r2SCAN meta-GGA gives Nd2PdPb (C2/c) a volume of 28.4 Å³/atom.

GGA-PBEsol predicts that Ba₂BiBrCa₂Te₂ (I4/mmm, #139) has a volume of 37.1 Å³/atom.

r2SCAN meta-GGA predicts that magnesium selenite (MgSeO₃) (C2/c, #15) has a volume of 13.7 Å³/atom.

r2SCAN meta-GGA predicts that Ga₃In₂La₃O₁₂ (Ia-3d, #230) has a volume of 13.6 Å³/atom.

GGA-PBEsol predicts that Li₂ScSe₄Y (P2/m, #10) has a volume of 21.1 Å³/atom.

r2SCAN meta-GGA gives Ir₂NZr₆ (P2₁/c, #14) a volume of 19.5 Å³/atom.

r2SCAN meta-GGA predicts that AuCu₂Pt₃ (Fddd, #70) has a volume of 14.6 Å³/atom.

r2SCAN meta-GGA gives La₂Pd₆Sb (C2/m, #12) a volume of 20.1 Å³/atom.

r2SCAN meta-GGA predicts that Mn5NiPd6 (Immm) has a volume of 14.4 Å³/atom.

r2SCAN meta-GGA gives pyrite-type platinum dibismuthide a volume of 25.8 Å³/atom. Experimentally, it has a volume of 25.08 Å³/atom (diffraction).

r²SCAN+D4 predicts that B₂GaO₆Sr (R-3, #148) (+0.5% isotropic strain within the (0001) plane) has a volume of 11.3 Å³/atom.

PET-OMat-S (machine-learned potential) predicts that rock-salt TaC (Fm-3m) (-1.2% biaxial strain in the (111) plane) has a volume of 11.1 Å³/atom. In experiments on unstrained TaC (Fm-3m), the volume is 11.04 Å³/atom (diffraction).

r²SCAN+rVV10 gives C₈H₁₀MnN₁₂ (P-1, #2) a volume of 10.0 Å³/atom. In the lab, it shows a volume of 10.41 Å³/atom (100 K, diffraction).

r²SCAN+U predicts that RbCeBe2Cl8 (R-3) has a volume of 26.3 Å³/atom.

r2SCAN meta-GGA gives N₂SrU (R-3m, #166) a volume of 16.6 Å³/atom.

GGA-PBEsol predicts that PdPtW (Imm2, #44) has a volume of 14.8 Å³/atom.

GGA-PBEsol predicts that TaSiGe (P3112) (-1.6% uniaxial strain along [0001]) has a volume of 14.9 Å³/atom.

HISS predicts that HfV3P2 (I4mm) (+0.75% biaxial strain in the (110) plane) has a volume of 13.8 Å³/atom.

r2SCAN meta-GGA gives chromium diarsenide (CrAs₂) (Pnnm, #58) (remark: not the ground state) a volume of 18.4 Å³/atom.

r2SCAN meta-GGA gives Na3AgIn2 (Fd-3m) a volume of 26.5 Å³/atom. As measured, Na3AgIn2 (Fd-3m) has a volume of 26.87 Å³/atom (diffraction).

r²SCAN+rVV10 gives Ho₂Rb₃S₆Y (C2/m, #12) a volume of 26.7 Å³/atom.

r²SCAN+D3(BJ) gives α-triniobium octabromide a volume of 25.8 Å³/atom. In experiments on Nb3Br8 (R-3m), the volume is 25.64 Å³/atom (diffraction).

r2SCAN meta-GGA predicts that Al₂CuPd₄Y (R-3m, #166) has a volume of 16.3 Å³/atom.

r²SCAN+rVV10 predicts that MgSb₂SiTe₆ (P3, #143) (spin-unpolarized) has a volume of 31.8 Å³/atom.